Reported measurements

Experiments find that LaSeF (P4/nmm, Z = 2, powder X-ray diffraction) has a conventional cell volume of 122.1 Å³. Experiment gives C7H4Cl (P-1, Z = 4, 293 K, diffraction) a conventional cell volume of 533.4 Å³. Experiment gives Ba10(MnO4)6Cl2 (apatite, P63/m, Z = 1) a conventional cell volume of 735.3 Å³. Experiment gives K2Be3Zn2F12 (P213, 76 atoms per cell, diffraction) a conventional cell volume of 979.7 Å³. Experiment gives LaCrSb3 (orthorhombic Pbcm, Pbcm, Z = 4) a conventional cell volume of 500.7 Å³. Experiment gives Sc3InN (Pm-3m, Z = 1, powder) a conventional cell volume of 88.12 Å³. Experiments find that Rb2Mo6Se6 (Tl2Mo6Se6 type, P63/m, Z = 1, single crystal, X-ray diffraction) has a conventional cell volume of 333.8 Å³. Experiments find that Cd3P2 (Zn3P2 type, P42/nmc, Z = 8) has a conventional cell volume of 940.2 Å³. Experiment gives ZnSnO3 (R-3, hexagonal axes, 30 atoms per cell, powder, X-ray diffraction) a conventional cell volume of 340.7 Å³. Experiment gives La3InO (Pm-3m, 5 atoms per cell, powder) a conventional cell volume of 139.8 Å³. Experiment gives CuH5C5O6 (P21/c, 68 atoms per cell, 298 K, diffraction) a conventional cell volume of 693.1 Å³. Experiment gives MnH6C4O5 (Pna21, 64 atoms per cell, 293 K, diffraction) a conventional cell volume of 631.8 Å³. Experiments find that K (bcc, Im-3m, 2 atoms per cell, 300 K) has a conventional cell volume of 151.4 Å³. Experiment gives BaFCl (E01 type, P4/nmm, Z = 2, X-ray diffraction) a conventional cell volume of 138.7 Å³. Experiment gives CuZn (CsCl type, Pm-3m, 2 atoms per cell) a conventional cell volume of 25.54 Å³. Experiments find that K2SnCl6 (K2PtCl6 type, Fm-3m, Z = 4) has a conventional cell volume of 994 Å³.